DFT results

Within r2SCAN+rVV10, Ag$_2$ZnSiS$_4$ in I-42m, #121 is found to have a bulk modulus of 72 GPa.
Ca$_2$LaIn$_9$ in P4/mmm, #123 was studied in DFT (r2SCAN), where its bulk modulus equals 47 GPa.
Within DFT (r2SCAN), Y3Cu2Ga in P-3m1 is found to have a bulk modulus of 73 GPa.
Within r2SCAN+rVV10, Reuss's bound, as under hydrostatic pressure, CdI2-type CoBr$_2$ is found to have a bulk modulus of 22 GPa. Experiment gives it a bulk modulus of 24.9 GPa.
AgCuIn$_2$S$_4$ in I-42m, #121 was studied in DFT (r2SCAN), where its bulk modulus equals 67 GPa.
Within r2SCAN+rVV10, K$_3$TaTe$_4$ in Pmn2$_1$, #31 is found to have a bulk modulus of 14 GPa.
Within DFT (r2SCAN), ZrNbRu$_2$ in Fm-3m, #225 is found to have a bulk modulus of 216 GPa.
Within DFT (r2SCAN), monoclinic CuF$_2$ is found to have a bulk modulus of 84 GPa.
Within AM05, hcp Ho in P6$_3$/mmc, #194 is found to have a bulk modulus of 43 GPa. In experiments on Ho (P63/mmc), the bulk modulus is 40.2 GPa (CRC handbook value).
Within DFT-PBEsol, MgCdZn$_2$Se$_2$S$_2$ in Cm, #8 is found to have a bulk modulus of 60 GPa.
Within DFT (r2SCAN), Ca$_2$MgSnN in P4/mmm, #123 is found to have a bulk modulus of 63 GPa.
CuAl$_2$AsSe$_2$ in I-4m2, #119 was studied in r2SCAN+rVV10, where its bulk modulus equals 76 GPa.
Within DFT (r2SCAN), Y$_5$Rh$_4$Zn in P4/mmm, #123 is found to have a bulk modulus of 102 GPa.
Within r2SCAN+U, Sr$_2$BiFeO$_6$ in P2$_1$/c, #14 is found to have a bulk modulus of 146 GPa.
ZrIrAuZn in I-4m2 was studied in PET-OMat-S (machine-learned potential), where its bulk modulus equals 159 GPa.
Within DFT-PBEsol, CaPbSe$_2$ in R-3m, #166 is found to have a bulk modulus of 53 GPa.
Within DFT (r2SCAN), CaLa$_2$Mg$_5$ in I4/mmm, #139 is found to have a bulk modulus of 32 GPa.
Within DFT (r2SCAN), SrGe$_2$O$_5$ in Cmce, #64 is found to have a bulk modulus of 123 GPa.
LaTaNbIr$_2$ in I-4m2, #119 was studied in DFT (r2SCAN), where its bulk modulus equals 158 GPa.
Within DFT (r2SCAN), Zn$_2$TaN$_3$ in Cmc2$_1$, #36 is found to have a bulk modulus of 157 GPa.
Within r2SCAN+U, CuCdMn$_2$O$_6$ in C2/m, #12 is found to have a bulk modulus of 112 GPa.
VPd4Pt4 in I4/mmm was studied in DFT (r2SCAN), where its bulk modulus equals 230 GPa.
Within DFT-PBEsol, Sc4IrNi2Cu in R-3m is found to have a bulk modulus of 125 GPa.
Within r2SCAN+rVV10, Si$_2$NCl$_5$ in P2$_1$/c, #14 is found to have a bulk modulus of 9 GPa.